Computed values

crystal & space group & system & theory & remark & result & measured \\
\hline
GaN(000$\bar{1}$) covered by YGa$_2$ & - & - & r²SCAN with HSE06 band edges & this method failed its lab check & φ$_{Bn}$ 0.47 eV; φ$_{Bp}$ 2.68 eV & - \\
Co4AlIn2Ge & Pmmm & - & rVV10 & - & density of states N(E) averaged over approximately E$_F$ ± 0.4 eV 0.601 states/eV per atom; spin polarization near the Fermi level 10.28 %; maximum site-projected spin moment 0.619 Bohr magnetons & - \\
ordered GaSb$_{0.25}$As$_{0.75}$ & P$\bar{4}$3m, cubic & Si substituting for Ga, growth conditions most conducive to defect formation & r²SCAN+rVV10 with HSE06 band edges & - & ΔE$_f$(q = +1) with the Fermi energy at the VBM 0.11 eV; ΔE$_f$(q = 0) with the Fermi energy at the VBM 0.94 eV & - \\
Na$_3$AgO$_2$ & Ibam, orthorhombic & - & r²SCAN & - & c$_V$(298 K) 0.634 kJ/(kg K) & - \\
Li$_2$AgPS$_4$ & I$\bar{4}$2m, tetragonal & - & r²SCAN & without LO-TO splitting & maximum zone-center phonon frequency (no LO-TO splitting) 526 cm⁻¹ & - \\
MnV3Sb2(PO4)6 & P1 & - & r²SCAN+U & - & modulus of the Mn atomic spin moment with SO coupling 4.10 Bohr magnetons; net spin moment with SOC 10.00 μB per formula unit & - \\
ordered BaSe$_{0.25}$Te$_{0.75}$ & Cmmm, orthorhombic & under biaxial strain of +1.6% in the (001) plane, other dimensions fixed & PBEsol & - & wavenumber of the lowest-lying optical phonon at the Brillouin zone centre (negative if imaginary) 43.25 cm⁻¹; mean clamped-ion dielectric constant 5.973; isotropically averaged refractive index n(λ → ∞) 2.444 & - \\
SrCoPaO5 & C2/c & - & r²SCAN+U & - & mean Bader basin volume V$_{Bader}$ of Sr 18.0 Å³; mean Bader basin volume V$_{Bader}$ of Co 10.3 Å³; mean Bader basin volume V$_{Bader}$ of Pa 15.7 Å³; mean Bader basin volume V$_{Bader}$ of O 16.2 Å³ & - \\
scheelite-type YVO4 & I41/a & at 300 K & r²SCAN & - & lattice contribution to the thermal conductivity parallel to a 7.7 W/(m·K); κ$_L$ along b 7.7 W/(m·K); lattice thermal conductivity along the c axis 6.3 W/(m·K) & YVO4 (I41/amd): thermal conductivity = 8.9 W/(m K) (in the basal plane, 295 K, quasi-one-dimensional flash method), thermal conductivity = 12.1 W/(m K) (along c, 295 K, quasi-one-dimensional flash method) \\
Na$_2$PbSiSe$_4$ & I$\bar{4}$2m, tetragonal & - & MS2 & - & calculated VBM–CBM gap 2.17 eV & - \\
Y$_2$Cu$_5$Al$_5$ & Pmmm, orthorhombic & - & r²SCAN & - & product of resistivity and electron mean free path along the least favourable axis 16.4 ×10⁻¹⁶ Ω m² & - \\
Ag$_8$Sn$_3$RuTe$_4$S$_8$ & Fmm2, orthorhombic & - & HSE06 & - & calculated VBM–CBM gap 0.61 eV & - \\
Mg$_2$Ga$_2$Se$_5$ & P$\bar{3}$m1, trigonal & - & r²SCAN+rVV10 & - & frequency of the highest phonon mode 338 cm⁻¹; mean phonon frequency 169 cm⁻¹; Debye temperature from the mean lattice vibrational frequency 323 K; width of the largest phonon bandgap 15 cm⁻¹; zero-point energy (ZPE) 31.4 meV/atom; c$_V$(298 K) 0.361 kJ/(kg K) & - \\
thallium molybdate & C2, monoclinic & - & HSE06 & - & calculated VBM–CBM gap 4.13 eV & - \\
Ca2NiN2 & I4/mmm & - & r²SCAN & - & electron effective mass m* 3.70 m_0 & - \\
V2O5 & Cmcm & - & r²SCAN+rVV10 and r²SCAN & - & Fröhlich coupling constant α for electrons 3.57; electron-polaron binding energy E$_b$ 315 meV; electron polaron effective mass 9.9 m_0; mean energy of the longitudinal polar phonons 86 meV & - \\
Rb$_2$GeCl$_6$ & Fm$\bar{3}$m, cubic & - & r²SCAN+rVV10 & - & mean Bader basin volume V$_{Bader}$ of Rb 26.3 Å³; mean Bader basin volume V$_{Bader}$ of Ge 8.8 Å³; mean Bader basin volume V$_{Bader}$ of Cl 29.2 Å³ & - \\
CaMnOS & Pnma, orthorhombic & - & r²SCAN shifted to the HSE06 gap & - & RI (long-wavelength limit) 2.12; high-frequency relative permittivity 4.51; RI at 589 nm 2.21; long-wavelength birefringence 0.109; birefringence (λ = 589 nm) 0.138; Abbe no. 17 & - \\
NbV$_2$S & Cmcm, orthorhombic & (1 3 0) facet & r²SCAN & - & work function φ 4.16 eV & - \\
C10H8F3NO & P-1 & - & r²SCAN+rVV10 & - & hole effective mass at 10° from the b axis 6.3 m_0; effective mass of holes at 15° to the bc-plane normal 9.7 m_0 & - \\
Mn$_3$Se$_2$S$_2$ & P$\bar{1}$, triclinic & - & HSE06 & - & calculated VBM–CBM gap 0.09 eV & - \\
Mn$_2$FeIr$_2$CoAl$_2$ & P$\bar{4}$m2, tetragonal & - & HISS & - & net magnetic moment μ 1.58 μB per atom & - \\
TlNdP$_2$S$_7$ & P2$_1$/c, monoclinic & - & r²SCAN+rVV10 & - & C46 2.1 GPa & - \\
Zr$_3$N & R$\bar{3}$c, rhombohedral & - & r²SCAN & - & L* 78; CIE a* 1; CIE 1976 b* coordinate 4; C* 4 & - \\